crystal  symmetry  experiment  theory  atomic volume [Å³/atom]
Tl₂UTe₂O₈  P1̄  volume = 18.12 Å³/atom (diffraction)  DFT-r2SCAN  18.8